First-principles data

Crystal	Symmetry	System	measured	Functional	Remark	Volume [Å³/atom]
Na2SrSeS	P-3m1	4 + 4 superlattice	-	DFT-HSE06	-	26.2
Y2IrGa	P2_1/m	-	-	DFT-r2SCAN	-	22.5
Li3BiO4	P2/c	no spin	-	DFT-r2SCAN	-	10.2
In6AlP3As4	R3m	at 3 GPa	-	SevenNet-l3i5 (machine-learned potential)	-	21.1
CaRh2As2	P4/nmm	-	-	DFT-r2SCAN	-	17.9
Mg2CdSe3	Cc	-	-	DFT-PBEsol	-	26.8
Rb2K3TlF6	C2/m	-	-	DFT-r2SCAN	-	20.4
Hf3Ti	Imm2	-	-	DFT-r2SCAN	-	21.1
Ba3SrFe2O9	P-3m1	-	-	r2SCAN+U	-	14.0
rock-salt CaS	Fm-3m	-	volume 23.03 Å³/atom (diffraction)	r2SCAN+rVV10	-	22.8
Bi3InTe6	R3m	-	-	r2SCAN+rVV10	-	34.0
La6Ag2C	P2_1/c	-	-	DFT-r2SCAN	-	30.8
Mg4MnSe5	Cm	-	-	r2SCAN+rVV10	-	25.8
C19H18N2	P-1	-	-	r2SCAN+rVV10	-	9.1
TaWCo4	P-3m1	-	-	SevenNet-l3i5 (machine-learned potential)	-	12.4
V6InSb	Pm-3	-	-	DFT-r2SCAN	-	15.8
Ta4W3	I4/mmm	-	-	DFT-r2SCAN	-	17.0
Mn5Cu	Cmmm	-	-	SevenNet-0 (machine-learned potential)	doubtful: it relaxed to a cell whose proportions differ from the given one's by over 8%	11.3
Cu5In	C2/m	+1.5% biaxial strain in the (001) plane	-	DFT-r2SCAN	-	13.3
IrRh7	Fm-3m	-	-	DFT-r2SCAN	-	13.8
Rh3Co7	Amm2	-	-	DFT-PBEsol	-	11.5
TiVGa2	P4/mmm	-	-	DFT-r2SCAN	-	14.9
Ba2Sb2Se5	P21/c	-	-	DFT-r2SCAN	-	32.9
Ti2Fe5SiB2	P4/mbm	-	-	DFT-r2SCAN	-	10.2